Simulation summary

According to PET-MAD-S 1.6 (machine-learned potential), CsTlTiF6 (space group P312) has a formation energy of -3.25 eV per atom. At the GGA-PBEsol level, V₃N (space group P6₃22) shows a formation energy of -0.80 eV per atom. At the optB86b-vdW level, Tl₂Au₄Se₃ (space group Pmmn) shows a formation energy of -0.19 eV per atom. At the SevenNet-l3i5 (machine-learned potential) level, ZrIr₂Si₂ (space group I4/mmm) shows a formation energy of -0.95 eV per atom. At the r2SCAN+U level, LaCrF6 (space group Fm-3m) shows a formation energy of -3.70 eV per atom. According to optB88-vdW, Be₂SnPbPAs₃ (space group P1) (remark: doubtful: it includes the strain energy of another functional's geometry) has a formation energy of -0.13 eV per atom. At the RPA@r2SCAN level, MoGeP (space group P4/nmm) shows a formation energy of -0.09 eV per atom. According to PET-OMAD-S (machine-learned potential), BaPdRuSiGe (space group C222) (superlattice with 1/1 periodicity) has a formation energy of -0.62 eV per atom. According to MACE-MPA-0 (machine-learned potential), RbLiS (space group P6̄m2) has a formation energy of -1.13 eV per atom. According to r2SCAN+rVV10, Au2InGaTe4 (space group I-42m) has a formation energy of -0.22 eV per atom. At the r²SCAN level, AgInTe₂ (silver indium telluride) (space group P4̄m2) shows a formation energy of -0.36 eV per atom. As measured, AgInTe2 (I-42d) has a formation enthalpy of -115.1 kJ/mol (powder, 298 K, solid-state EMF at 420-489 K). According to r²SCAN, Sc₂NbO₅ (space group P1) has a formation energy of -3.40 eV per atom.